Calculations on WPdTe3Se [P3m1] with PBEsol+DMFT yield a largest long-lived d-shell local moment in the paramagnetic state of 0.019 μ_B, a maximum equal-time d-shell moment of 0.895 μ_B and a mass enhancement m*/m of 1.013.

With HSE, we obtain for B on Al's site next to a vacancy of N in wurtzite AlN [P63mc] (remark: B_Al–v_N(-3) can rearrange into a lower defect; B_Al–v_N can rearrange into a lower defect) a transition level (-1/-3) above E_v of 5.51 eV and a transition level (-1/-3) below E_c of 0.09 eV.

With r2SCAN + SOC, we obtain for In7Te10 [R32] (remark: The undoped crystal's own electrons and holes change the coefficient by 10 μV/K or more up to 10¹⁸ per cm³ at 900 K, and the second set's often at heavier doping and lower temperature too. Those values hang on the gap, and on giving electrons and holes the same relaxation time. r2SCAN usually makes a gap too narrow. In the DFT code and without spin-orbit coupling, HSE06 gives these bands a gap of 1.72 eV) an intrinsic Seebeck coefficient along the a axis at 600 K of -331 μV/K, an intrinsic Seebeck coefficient along the a axis at 900 K of -201 μV/K, a S_c (undoped, 600 K) of -367 μV/K and a S_c (undoped, 900 K) of -265 μV/K.

Calculations on TlAgUSe3 [Cmcm] with r2SCAN+rVV10 yield an average Bader charge of Tl of 0.61 e, an average Bader charge of Ag of 0.17 e, an average Bader charge of U of 1.95 e and an average Bader charge of Se of -0.91 e.

With rVV10, we obtain for a two-dimensional (2D) nanosheet of Hf2Zr3Se10 [C2/m] (1-layer slab) a cleavage energy of 0.40 J m⁻².

With GGA-PBEsol, we obtain for YBiO2Se [Cmcm] a CBM effective mass of 0.55 mₑ.

Calculations on Fd-3m C(110) on Pa-3 MgTe2(110), fit 2 with r2SCAN+rVV10 yield a closest atomic contact across the interface of 2.20 Å.

With HSE, we obtain for Eu2SiO4 [P21/c] a theoretical band gap with SOC of 2.24 eV. Measurements on Eu2SiO4 (P21/c) find a band gap of 2.5 eV (295 K, optical absorption edge).

Calculations on Ca2Zn2In [Cmmm] with r²SCAN yield a number of electrons in occupied 3d states per Zn atom of 10, an occupied Zn 3d band centre relative to E_F of -7.42 eV, a number of electrons in occupied 5s states per In atom of 1.6, an occupied In 5s band centre relative to E_F of -5.29 eV, a number of electrons in occupied 5p states per In atom of 3.2 and an occupied In 5p band centre relative to E_F of -1.60 eV.

Calculations on nickel antimony sulfide [P21/c] with r²SCAN yield a NN Ni–S separation of 2.32 Å and a NN Sb–S separation of 2.55 Å.

Calculations on Sc4RhGa3 [P4/mmm] with r²SCAN yield a number of electrons in occupied 3d states per Sc atom of 1.9, an occupied Sc 3d band centre relative to E_F of -2.12 eV, a number of electrons in occupied 4d states per Rh atom of 8.4, an occupied Rh 4d band centre relative to E_F of -2.89 eV, a number of electrons in occupied 4s states per Ga atom of 1.2 and an occupied Ga 4s band centre relative to E_F of -6.73 eV.

Calculations on orthorhombic chrome carbide with r²SCAN yield a logarithmic volume derivative of the magnetic moment of 3.98 and an inverse volume compressibility of 238 GPa. When it is measured, the bulk modulus is 292 GPa (powder, synchrotron XRD in a diamond anvil cell to 44.5 GPa).